{"compound": "HfSiS", "space_group": "P4/nmm", "expt.": "band gap 0 eV (PbFCl-type tetragonal, metallic, no gap)", "method": "DFT-HSE06", "computed band gap [eV]": 0.00}
{"compound": "Rb3Np3VS8", "space_group": "R-3m", "method": "DFT-HSE06", "computed band gap [eV]": 1.17}
{"compound": "Rb1 Sb1 Sn1 Te3", "space_group": "P21/m", "method": "DFT-HSE06", "computed band gap [eV]": 1.02}
{"compound": "rutile GeO2", "expt.": "band gap 4.68 eV (rutile, 10 K, optical absorption)", "method": "DFT-HSE06", "computed band gap [eV]": 3.82}
{"compound": "Al1 Au1 S2", "space_group": "R-3m", "system": "(0001) plane strained biaxially by +1%", "method": "r²SCAN0", "computed band gap [eV]": 3.50}
{"compound": "NaLiSc2S4", "space_group": "P3m1", "method": "GW (G0W0 from r²SCAN)", "computed band gap [eV]": 3.16}
{"compound": "Cr3 F9 Rb1", "space_group": "P6/mmm", "method": "r²SCAN+U", "computed band gap [eV]": 0.00}
{"compound": "ScAsO3", "space_group": "R-3", "method": "DFT-HSE06", "computed band gap [eV]": 4.15}